Within HSE, Y2O4 in P2_1/c, #14 is found to have a computed minimum direct band gap of 5.93 eV.
Within r²SCAN, copper(II) metaphosphate in C2/c, #15 (remark: the magnetic order is undecided) is found to have a largest atomic magnetic moment of 0.75 μB, a magnetization of 0.11 T and an energy advantage of parallel spin alignment over the best alternative arrangement of 0.0 meV per magnetic atom.
arsenic(III) fluoride in Pna2_1, #33 was studied in r²SCAN+D4, where its lattice energy UL equals 57.7 kJ/mol.
ilmenite-type TlSbO3 was studied in r²SCAN+rVV10, where its crystal density equals 7.21 g/cm3 and its energy of cohesion equals 4.17 eV/atom.
Within HSE03, rocksalt strontium sulphide is found to have a computed Eg^dir of 3.677 eV. In experiments on SrS (Fm-3m), the smallest direct gap is 4.83 eV (NaCl type, single crystal, 2 K, direct gap at X point).
WCu4Se5 in I-4, #82 was studied in r²SCAN+rVV10, where its total magnetic moment per atom equals 0.00 μ_B/atom.
Within PBEsol on HSE06 bands + SOC, wurtzite gallium(III) phosphide in P6_3mc, #186 (remark: doubtful) is found to have a 300 K electron mobility averaged over x, y and z of 152.3 cm2/V·s, a basal-plane component of the electron mobility tensor at 300 K of 165.5 cm2/V·s, a μn (∥ c, T = 300 K) of 125.9 cm2/V·s, a hole mobility at 300 K averaged over x, y and z of 230.0 cm2/V·s and a hole mobility perpendicular to the c axis at 300 K of 259.5 cm2/V·s. Measurements on GaP (F-43m) find an electron mobility of 160 cm²/(V s) (low-field), a hole mobility of 150 cm²/(V s) (298 K) and a hole mobility of 150 cm²/(V s) (300 K, handbook's upper value for pure samples). Measurements on GaP (zincblende, F-43m) find an electron mobility of 160 cm²/(V s) (300 K, donor density about 1e17 cm-3) and an electron mobility of 200 cm²/(V s) (300 K).
ordered Hg0.5Cd0.5Te in P-4m2, #115 was studied in PET-OMAD-S (machine-learned potential), where its GH equals 11.12 GPa, its VRH-averaged elastic modulus E equals 30.48 GPa, its second-order elastic constant C11 equals 58.19 GPa, its second-order elastic constant C12 equals 24.04 GPa, its second-order elastic constant C13 equals 35.16 GPa and its second-order elastic constant C33 equals 46.71 GPa.
Al2Mo3TiC2 in P3m1, #156 was studied in r²SCAN, where its lowest q = 0 optical phonon frequency ν_opt (minus sign if imaginary) equals 85.49 cm⁻¹.
B2 NiAl in Pm-3m (at 5 GPa) was studied in GGA-PBEsol, where its incompressibility equals 196 GPa. Experimentally, NiAl (Pm-3m) at ambient pressure has a bulk modulus of 166 GPa.
Within r²SCAN, W7Mo2Ge in P4/nmm is found to have an area-weighted mean surface energy from the Wulff construction of 2.12 J/m^2, a Wulff area fraction of the main facet family of 55 %, a flatness of the Wulff construction of 2.53, an elongation of the Wulff shape of 1, an equilibrium crystal shape (ECS) sphericity Ψ of 0.77 and a formation energy E_f of 5 nm NPs of 0.311 eV/atom.
NaCaSb in P63/mmc was studied in r²SCAN, of the electrons alone, at long wavelengths, where its birefringence equals 0.171 and its refractive index equals 2.964.
Within HSE06@PBE, sodium lutetium sulfide in R-3m, #166 is found to have a computed energy gap of 3.36 eV.
Mo5B2P in I4/mcm, #140 was studied in r²SCAN, where its computed energy gap equals 0.00 eV.
Within r²SCAN+rVV10, ZrScTlS6 in C2/c, #15 is found to have a crystal density of 4.49 g/cm3, an energy relative to the most stable decomposition products of 26 meV per atom and an energy of cohesion of 4.77 eV/atom.
FeRbTe2 in Cccm, #66 was studied in r²SCAN+rVV10, where its largest atomic magnetic moment equals 3.35 μB, its magnetization equals 0.00 T and its energy advantage of parallel spin alignment over the best alternative arrangement equals -355.8 meV per magnetic atom.